Simulation summary

With HSE06, we obtain for Ca4SbAsO (No. 107) a calculated minimum vertical gap between the valence and conduction bands of 2.05 eV, a calculated band gap with SOC of 1.67 eV and a calculated Eg^dir (with SOC) of 1.89 eV.

With r2SCAN, we obtain for Na2Sr3NpO6 (No. 12) a calculated minimum vertical gap between the valence and conduction bands of 1.68 eV and a calculated band gap with SOC of 1.61 eV.

With PBE0, we obtain for tetragonal PbTiO3 (No. 99) a calculated minimum vertical gap between the valence and conduction bands of 4.66 eV.

Calculations on CrThSe3 (Pnma) with HSE06 yield a calculated minimum vertical gap between the valence and conduction bands of 1.83 eV and a calculated band gap with SOC of 1.62 eV.

Calculations on KSrYWO6 (F-43m) with HSE06 yield a calculated minimum vertical gap between the valence and conduction bands of 4.01 eV, a calculated band gap with SOC of 3.90 eV and a calculated Eg^dir (with SOC) of 3.90 eV.

Calculations on LiMg3(PO4)(P2O7) (No. 62) with HSE06 yield a calculated minimum vertical gap between the valence and conduction bands of 7.47 eV and a calculated band gap with SOC of 7.47 eV.

Calculations on CdGa4Sb4Se (R3m) with HSE06 yield a calculated minimum vertical gap between the valence and conduction bands of 0.80 eV.

Calculations on Y2NICl2 (C2/m) with HSE06 yield a calculated minimum vertical gap between the valence and conduction bands of 2.89 eV and a calculated band gap with SOC of 2.74 eV.

With HSE06, we obtain for Ni(PF6)2 (P-1) a calculated minimum vertical gap between the valence and conduction bands of 6.36 eV.

With HSE06, we obtain for CuCdCl4 (No. 15) a calculated minimum vertical gap between the valence and conduction bands of 3.00 eV.

Calculations on ZnBeO2 (No. 33) with HSE06 yield a calculated minimum vertical gap between the valence and conduction bands of 4.78 eV, a ρ_calc of 4.90 g/cm^3 and an energy relative to competing phases of 35 meV atom⁻¹.

Calculations on KPuSe2 (No. 166) with HSE06 yield a calculated minimum vertical gap between the valence and conduction bands of 2.38 eV.

With HSE06, we obtain for AgMg(SO4)2 (No. 12) a calculated minimum vertical gap between the valence and conduction bands of 1.74 eV.

With HSE06, we obtain for KTcF8 (No. 129) a calculated minimum vertical gap between the valence and conduction bands of 2.59 eV and a calculated band gap with SOC of 2.54 eV.

Calculations on KSi2P3 (No. 15) with r2SCAN-L yield a calculated minimum vertical gap between the valence and conduction bands of 1.26 eV.

Calculations on NaPdSnO4 (No. 74) with r2SCAN yield a calculated minimum vertical gap between the valence and conduction bands of 0.76 eV and a calculated band gap with SOC of 0.67 eV.

With HSE06, we obtain for SrPaO2N (No. 140) a calculated minimum vertical gap between the valence and conduction bands of 3.62 eV, a calculated band gap with SOC of 3.23 eV and a calculated Eg^dir (with SOC) of 3.31 eV.

With HSE06, we obtain for Ce5Cr2S12 (No. 12) a calculated minimum vertical gap between the valence and conduction bands of 0.46 eV.

With HSE06, we obtain for BaRh2(P2O7)2 (No. 2) a calculated minimum vertical gap between the valence and conduction bands of 3.82 eV and a calculated band gap with SOC of 3.76 eV.

With HSE06, we obtain for GeAs2Se3 (P41212) a calculated minimum vertical gap between the valence and conduction bands of 1.85 eV and a calculated band gap with SOC of 1.56 eV.

In the lab, KClO3 (P21/m) shows a band gap of 8.0 eV (reflection and photoemission yield spectra). Calculations on high-pressure rhombohedral KClO3 with r2SCAN yield a calculated minimum vertical gap between the valence and conduction bands of 5.53 eV.

Calculations on C22H34Co2N2O20 (No. 2) with HSE06 yield a calculated minimum vertical gap between the valence and conduction bands of 3.78 eV.

With r2SCAN+rVV10, we obtain for UHI2 (R3m) a calculated minimum vertical gap between the valence and conduction bands of 0.92 eV and a calculated band gap with SOC of 0.79 eV.

Experimentally, KSc(SeO3)2 (Pnma) has an optical gap of 5.4 eV (298 K, UV-vis diffuse reflectance). Calculations on KSc(SeO3)2 (P63mc) with r2SCAN yield a calculated minimum vertical gap between the valence and conduction bands of 4.62 eV.